At the r²SCAN level, RbMgSb (P4/nmm, tetragonal) (external pressure of 1 GPa) shows a lattice constant a of 4.836 Å, a lattice constant c of 8.418 Å, a density of 3.906 g/cm³, a mean distance to the nearest neighbour of 3.168 Å, a shortest distance from Sb to its first shell of neighbours of 2.908 Å and a longest distance from Sb to its first shell of neighbours of 2.908 Å. According to r²SCAN, a Ti5Si3 contact to H-terminated diamond(001) has an interface energy of 2.35 J/m². At the GGA-PBEsol level, Fe2B2O5 (P-1) shows a volume of 9.4 Å³/atom. According to r²SCAN+rVV10, TlInAt2 (R-3m, rhombohedral) has a hole mass (in the ab plane) of 0.29 m_e and a hole mass (along c) of 0.26 m_e. At the r²SCAN+rVV10 level, C2/m AlNbO4(001) covered by R-3m Bi2Se3(0001) shows a work of separation of 0.275 J/m², a shortest distance across of 3.11 Å and an interface dipole of -0.0753 eV. According to r²SCAN+U, epsilon-iron(III) oxide has a bulk modulus of 185 GPa. Experimentally, Fe2O3 (epsilon, orthorhombic, Pna21) has a bulk modulus of 173 GPa (nanostructure, synchrotron powder XRD in diamond anvil cell). According to r²SCAN, Y4ScRh5(001) (P4/mmm, tetragonal) (outermost layer a half-occupied layer of Y, subsurface Rh, Y, Rh, Y, Rh and Y and, on the other side, outermost layer a half-occupied layer of Y, subsurface Rh and Sc) has a mean surface energy of 1.77 J/m² and a mean tensile surface stress averaged over directions of 3.7 N/m. According to r²SCAN, LaInAl (Pnma) has a magnetisation of 0.066 T and a spin polarisation at Fermi level of -8 %. According to r²SCAN, TaIrCu (Imm2, orthorhombic) has a states at the Fermi level per eV per atom of its element (Ta 5d) of 0.78, a states at the Fermi level per eV per atom of its element (Ir 5d) of 0.39 and a states at the Fermi level per eV per atom of its element (Cu 3d) of 0.094. According to r²SCAN+rVV10, C10H18N2O3 (P2_1, monoclinic) has a formation energy of -0.27 eV/atom. According to r²SCAN, CsTlTi2O5(010) (Cm, monoclinic) has a surface energy of 0.46 J/m2. According to MACE-MPA-0 (machine-learned potential), Ag2Au (I4/mmm, tetragonal) (+1% biaxial strain parallel to (001)) has a volume of 18.1 Å³/atom.